| formula | space group | functional | remark | result | expt. |
|---|---|---|---|---|---|
| rhombohedral La2GeI2 | R-3m, rhombohedral | r2SCAN+rVV10 | - | gap slope with pressure -51.8 meV/GPa; calculated gap slope with log volume 1.19 eV; calculated least direct gap slope with log volume 1.30 eV; hydrostatic bulk modulus 23.0 GPa | - |
| BaCoP2O7 | P-1 | r2SCAN+U | - | gap slope with pressure -19.5 meV/GPa; calculated gap slope with log volume 1.06 eV; calculated least direct gap slope with log volume 1.06 eV; log moment slope with log volume 0.02; hydrostatic bulk modulus 54.2 GPa | - |
| orthorhombic MnTmO3 | - | r2SCAN+U | 4f levels left out; 4f moments left out | gap slope with pressure -19.6 meV/GPa; calculated gap slope with log volume 3.59 eV; calculated least direct gap slope with log volume 3.52 eV; log moment slope with log volume 0.16; hydrostatic bulk modulus 183 GPa | - |
| cubic NbEuBa2O6 | Fm-3m, cubic | DFT-r2SCAN | - | gap slope with pressure 8.7 meV/GPa; calculated gap slope with log volume -1.23 eV; calculated least direct gap slope with log volume -1.10 eV; log moment slope with log volume 0.13; hydrostatic bulk modulus 141 GPa | - |
| monoclinic CeSe2O6 | P21/c, monoclinic | DFT-r2SCAN | - | gap slope with pressure 29.2 meV/GPa; calculated gap slope with log volume -1.15 eV; calculated least direct gap slope with log volume -1.16 eV; hydrostatic bulk modulus 39.3 GPa | - |
| triclinic C11H17N5S2 | P-1, triclinic | r2SCAN+rVV10 | - | gap slope with pressure -31.9 meV/GPa; calculated gap slope with log volume 0.38 eV; calculated least direct gap slope with log volume 0.22 eV; hydrostatic bulk modulus 11.9 GPa | - |
| SrLaAgSe3 | Pnma | r2SCAN+rVV10 | - | gap slope with pressure -34.4 meV/GPa; calculated gap slope with log volume 1.58 eV; calculated least direct gap slope with log volume 1.58 eV; hydrostatic bulk modulus 45.9 GPa | - |
| monoclinic Co2Na7RbO6 | C2/m, monoclinic | r2SCAN+U | - | gap slope with pressure 45.8 meV/GPa; calculated gap slope with log volume -2.32 eV; calculated least direct gap slope with log volume -2.29 eV; log moment slope with log volume 0.02; hydrostatic bulk modulus 50.6 GPa | - |
| monoclinic InSbSe | Pm, monoclinic | r2SCAN+rVV10 | - | gap slope with pressure 38.5 meV/GPa; calculated gap slope with log volume -0.76 eV; calculated least direct gap slope with log volume -0.34 eV; hydrostatic bulk modulus 19.8 GPa | - |
| rhombohedral ZnSnS3O12 | R3c, rhombohedral | DFT-r2SCAN | - | gap slope with pressure 218 meV/GPa; calculated gap slope with log volume -7.97 eV; calculated least direct gap slope with log volume -7.97 eV; hydrostatic bulk modulus 36.5 GPa | - |
| orthorhombic Ga2Ca5As6 | Pbam, orthorhombic | DFT-r2SCAN | - | gap slope with pressure 4.2 meV/GPa; calculated gap slope with log volume -0.23 eV; calculated least direct gap slope with log volume -0.15 eV; hydrostatic bulk modulus 54.2 GPa | - |
| tetragonal SnZn2O4 | P4122, tetragonal | DFT-r2SCAN | - | gap slope with pressure 25.4 meV/GPa; calculated gap slope with log volume -4.18 eV; calculated least direct gap slope with log volume -4.21 eV; hydrostatic bulk modulus 165 GPa | SnZn2O4 (inverse cubic spinel, Fd-3m): bulk modulus = 150 GPa (300 K, high-pressure synchrotron powder XRD) |
| triclinic CuCaF6 | P-1, triclinic | DFT-r2SCAN | - | gap slope with pressure 43.3 meV/GPa; calculated gap slope with log volume -1.56 eV; calculated least direct gap slope with log volume -1.23 eV; log moment slope with log volume 0.62; hydrostatic bulk modulus 36.0 GPa | - |
| triclinic C18H12N6NiS4 | P-1, triclinic | r2SCAN+rVV10 | - | gap slope with pressure 45.7 meV/GPa; calculated gap slope with log volume -0.69 eV; calculated least direct gap slope with log volume -0.83 eV; hydrostatic bulk modulus 15.2 GPa | - |
| monoclinic C8H10Cl2MnN4O2 | C2/c, monoclinic | r2SCAN+rVV10 | - | gap slope with pressure -46.6 meV/GPa; calculated gap slope with log volume 0.80 eV; calculated least direct gap slope with log volume 0.80 eV; log moment slope with log volume 0.02; hydrostatic bulk modulus 17.1 GPa | - |
| triclinic AgMgS2O8 | P-1, triclinic | DFT-r2SCAN | - | gap slope with pressure -6.2 meV/GPa; calculated gap slope with log volume 0.18 eV; calculated least direct gap slope with log volume 0.37 eV; log moment slope with log volume -0.12; hydrostatic bulk modulus 29.0 GPa | - |
| triclinic C28H40O2 | P-1, triclinic | r2SCAN+rVV10 | - | gap slope with pressure -77.7 meV/GPa; calculated gap slope with log volume 0.74 eV; calculated least direct gap slope with log volume 0.70 eV; hydrostatic bulk modulus 9.5 GPa | - |
| triclinic CdC2O4·3H2O | P-1, triclinic | r2SCAN+rVV10 | - | gap slope with pressure -36.2 meV/GPa; calculated gap slope with log volume 1.05 eV; hydrostatic bulk modulus 28.9 GPa | - |
| SrGeOS2 | P212121 | DFT-r2SCAN | - | gap slope with pressure 30.3 meV/GPa; calculated gap slope with log volume -0.89 eV; calculated least direct gap slope with log volume -0.89 eV; hydrostatic bulk modulus 29.3 GPa | - |
| cubic TaYbBa2O6 | Fm-3m, cubic | DFT-r2SCAN | - | gap slope with pressure 7.2 meV/GPa; calculated gap slope with log volume -1.12 eV; calculated least direct gap slope with log volume -1.13 eV; log moment slope with log volume 0.01; hydrostatic bulk modulus 154 GPa | - |
| Zr4O5N2 | P1 | DFT-r2SCAN | - | gap slope with pressure 0.9 meV/GPa; calculated gap slope with log volume -0.21 eV; calculated least direct gap slope with log volume -0.71 eV; hydrostatic bulk modulus 225 GPa | - |
| rhombohedral CrMgF6 | R-3, rhombohedral | r2SCAN+U | - | gap slope with pressure 0.8 meV/GPa; calculated gap slope with log volume -0.02 eV; calculated least direct gap slope with log volume 0.43 eV; log moment slope with log volume 0.00; hydrostatic bulk modulus 24.1 GPa | - |
| hexagonal ReMg3H7 | P63/mmc, hexagonal | DFT-r2SCAN | - | gap slope with pressure 11.0 meV/GPa; calculated gap slope with log volume -0.72 eV; calculated least direct gap slope with log volume -0.79 eV; hydrostatic bulk modulus 65.9 GPa | - |
| monoclinic C5H4Cl2Cu3N3 | P21/m, monoclinic | r2SCAN+rVV10 | - | gap slope with pressure 0.7 meV/GPa; calculated gap slope with log volume -0.02 eV; calculated least direct gap slope with log volume -0.02 eV; hydrostatic bulk modulus 24.9 GPa | - |
| monoclinic Mg(HSeO3)2·4H2O | C2/c, monoclinic | r2SCAN+rVV10 | - | gap slope with pressure -9.5 meV/GPa; calculated gap slope with log volume 0.29 eV; calculated least direct gap slope with log volume 0.22 eV; hydrostatic bulk modulus 31.0 GPa | - |
| triclinic MnSb2F12 | P-1, triclinic | r2SCAN+U+rVV10 | - | gap slope with pressure -80.6 meV/GPa; calculated gap slope with log volume 2.02 eV; calculated least direct gap slope with log volume 1.99 eV; log moment slope with log volume 0.00; hydrostatic bulk modulus 25.0 GPa | - |
| orthorhombic CeSi3N5 | P212121, orthorhombic | DFT-r2SCAN | - | gap slope with pressure -2.1 meV/GPa; calculated gap slope with log volume 0.35 eV; calculated least direct gap slope with log volume 0.34 eV; log moment slope with log volume 0.12; hydrostatic bulk modulus 169 GPa | - |
| monoclinic Sc2CeRb2Se6 | C2/m, monoclinic | r2SCAN+rVV10 | - | gap slope with pressure 12.7 meV/GPa; calculated gap slope with log volume -0.43 eV; calculated least direct gap slope with log volume -0.53 eV; hydrostatic bulk modulus 33.9 GPa | - |
| orthorhombic PaNa3S4 | Cmmm, orthorhombic | DFT-r2SCAN | - | gap slope with pressure 7.0 meV/GPa; calculated gap slope with log volume -0.26 eV; calculated least direct gap slope with log volume -0.66 eV; hydrostatic bulk modulus 37.5 GPa | - |
| Fr3WH7 | Fmm2 | DFT-r2SCAN | - | gap slope with pressure -10.1 meV/GPa; calculated gap slope with log volume 0.21 eV; calculated least direct gap slope with log volume -0.15 eV; log moment slope with log volume 0.07; hydrostatic bulk modulus 20.4 GPa | - |
| Mg3Si2O5(OH)4 | P31m | r2SCAN+rVV10 | - | gap slope with pressure 20.2 meV/GPa; calculated gap slope with log volume -1.35 eV; calculated least direct gap slope with log volume -1.37 eV; hydrostatic bulk modulus 66.9 GPa | - |
| C10H12CuN4O4 | P21/c | r2SCAN+rVV10 | - | gap slope with pressure 4.9 meV/GPa; calculated gap slope with log volume -0.08 eV; calculated least direct gap slope with log volume -0.08 eV; hydrostatic bulk modulus 16.2 GPa | - |